Crystal & Space group & Case & Method & Remark & Result & experiment \\
\hline
epsilon-FeSi & P2₁3 & - & PBEsol & doubtful: the gap is so narrow that the bands may be crossed or inverted & computed VBM–CBM gap 0.13 eV & band gap 0.05 eV (B20 (ε)) \\
CrSi2 & I4/mmm & - & PBEsol & - & average volume per atom 11.6 Å^3/atom & CrSi2 (P6422): volume 12.02 Å³/atom (diffraction) \\
tetragonal WGaGe₂ & P4₂/mnm & - & r2SCAN & - & net magnetization 0.00 μ_B/atom & - \\
zinc-blende ZnS & F-43m & at 4.5 GPa & r²SCAN+D3(BJ) & - & computed VBM–CBM gap 3.04 eV & ZnS (β, F-43m) at ambient pressure: band gap 3.6 eV (0 K) \\